Computed values

We ran r2SCAN meta-GGA on cubic lithium tetrahydroborate [P213, no. 198] and found that its volume is 8.0 Å³ per atom.
We ran r2SCAN+rVV10 on orthorhombic RbTlNi3S4 [Cmmm, no. 65] and found that its calculated least direct gap is 0.51 eV.
We ran r2SCAN+D4 on orthorhombic ZrPtGe [Pnma, no. 62] and found that its density is 11.68 g/cm³ and its states at Fermi level is 0.067 per eV per atom.
We ran r2SCAN+rVV10, averaged at 300 K on tetragonal Ca4Bi2O [I4/mmm, no. 139] and found that its mean hole mass is 0.37 mₑ.
As measured, unstrained MgSe (zincblende, F-43m) has a band gap of 4.0 eV. When wurtzite magnesium selenide (+1% equibiaxial strain in (0001)) is calculated with PBE0@PBE, the calculated band gap is 4.13 eV.
We ran DFT (PBEsol) on rhombohedral ordered In0.5Al0.5N [R3m, no. 160] (+1.5% equibiaxial strain in (0001)) and found that its lattice constant a is 3.350 Å, its lattice constant c is 16.28 Å, its density is 5.344 g/cm³, its mean distance to the nearest neighbour is 1.963 Å, its shortest distance from N to its first shell of neighbours is 1.866 Å and its longest distance from N to its first shell of neighbours is 2.180 Å.
Measurements on Li2S (Fm-3m) at ambient pressure find a bulk modulus of 52 GPa. When cubic lithium sulphide (pressure: 20 GPa) is calculated with DFT (PBEsol), the bulk modulus is 111 GPa.
When monoclinic K3LaV2O8 [C2/m, no. 12] is calculated with HSE06 hybrid DFT, the calculated least direct gap is 5.07 eV.
When orthorhombic Na4SeSO8 [F222, no. 22] ([100] axis strained uniaxially by -3.6%) is calculated with r2SCAN meta-GGA (remark: doubtful), the hole mass (harmonic mean over directions) is 4.755 m_e.
Experiment gives unstrained Sn (Fd-3m) a volume of 34.19 Å³/atom (diffraction). We ran GFN1-xTB (tight binding) on alpha-Sn [Fd-3m] (-3% biaxial strain in the (001) plane) and found that its volume is 33.7 Å³ per atom.
When MgPt4Al4 [I4/mmm] (wavelength: 633, thickness: 10) is calculated with DFT (PBE), the least plasma energy over polarisations is 2.00 eV, the reflectance at 633 nm is 63 %, the plasmonic quality −ε1/ε2 at 633 nm is 0.43, the lightness L* is 83, the redness a* is -2 and the yellowness b* is 5.
When cubic Rh2ZrGa [Fm-3m, no. 225] is calculated with r2SCAN meta-GGA, the volume is 15.6 Å³ per atom.
When trigonal Cu2Ag7AuAlO2 [P3m1, no. 156] is calculated with r2SCAN+rVV10, the magnetic moment is 0.00 μB per atom.
When orthorhombic ordered Ta0.75Nb0.25C [Cmmm, no. 65] is calculated with r2SCAN meta-GGA, the elastic Debye temperature is 618.7 K.
Experiment gives Nb2C (hcp, P63/mmc) a resistivity of 65 μΩ cm (298 K). When Nb2C [P-3m1] is calculated with r2SCAN meta-GGA, the phonon-limited resistivity at 300 K is 23.3 μΩ cm.
When NiWO4 (P2/c) is measured, the volume is 10.65 Å³/atom (diffraction). When wolframite nickel(II) tungstate is calculated with r2SCAN+rVV10, the volume is 10.5 Å³ per atom.
We ran r2SCAN meta-GGA on hexagonal NbHSe2 [P63/mmc, no. 194] and found that its density-of-states mass of the electrons is 2.10 mₑ, its electron mass in the lightest direction is 0.53 mₑ, its electron mass in the heaviest direction is 0.74 mₑ, its electrons' distance to the next band at their edge is 0.55 eV, its density-of-states mass of the holes is 2.75 mₑ and its hole mass in the lightest direction is 0.96 mₑ.
We ran r2SCAN+D3(BJ) on a sheet of monoclinic InSe [C2/m] (2 layers) and found that its cleavage energy is 0.41 J/m².
We ran r2SCAN+rVV10 on monoclinic cesium monosilicide [C2/c, no. 15] and found that its calculated band gap is 1.78 eV.
When hexagonal La2IrI [P63/mmc, no. 194] is calculated with phonons alone in PBEsol, at 300 K, the mean free path of electrons at 300 K is 10.4 nm.
When tetragonal Sr3HfSnO7 [I4mm, no. 107] (+2.25% equibiaxial strain in (001)) is calculated with WC, the calculated band gap is 2.82 eV.
When orthorhombic CsNbTeBr4 [Imm2, no. 44] is calculated with r2SCAN meta-GGA, the density is 4.11 g/cm³, the energy above competing phases is 79 meV/atom and the cohesive energy is 3.31 eV/atom.
We ran DFT (PBE) on Sn2GeSi [P-4m2] (+1.2% biaxial strain in the (001) plane) and found that its energy relative to the unstrained cell is 1.905 meV/atom and its mean in-plane stress, positive in tension is 0.990 GPa.
When Sr2FeSbO6 [I4/m] is calculated with r2SCAN+U, the magnetic moment is 0.00 μB per atom.
In the lab, Ta3I7 (Cmce) shows a density of 6.85 g/cm³. When monoclinic Ta3I7 [C2/m, no. 12] is calculated with r2SCAN+rVV10, the density is 7.05 g/cm³, the energy above competing phases is 31 meV/atom and the cohesive energy is 4.04 eV/atom.
We ran r2SCAN+rVV10 on TlCl2 [R3m] and found that its calculated band gap is 2.10 eV.
When monoclinic Ba3Ag2Te4 [Cm, no. 8] is calculated with r2SCAN+rVV10, the density-of-states mass of the electrons is 0.56 mₑ, the electron mass in the lightest direction is 0.19 mₑ, the electron mass in the heaviest direction is 3.75 mₑ, the electrons' distance to the next band at their edge is 0.41 eV, the density-of-states mass of the holes is 1.08 mₑ and the hole mass in the lightest direction is 0.65 mₑ.
We ran HSE06 hybrid DFT on NbSe2Cl2 [P-1] and found that its calculated least direct gap is 1.93 eV.
As measured, CaLu2O4 (CaFe2O4 type, Pnma) has a density of 8.09 g/cm³ (single crystal, X-ray diffraction). When CaLu2O4 [Cmcm] is calculated with DFT (PBEsol), the density is 8.20 g/cm³.
We ran r2SCAN meta-GGA on hcp yttrium and found that its density of states within about 0.2 eV of the Fermi level is 1.811 states/eV per atom and its mean Fermi velocity is 2.827 10⁵ m/s.
When cubic TiNi2B [Fm-3m, no. 225] is calculated with r2SCAN meta-GGA, the volume is 10.4 Å³ per atom.
We ran BLYP on cubic Mo3Ag [Pm-3n, no. 223] and found that its volume is 16.8 Å³ per atom.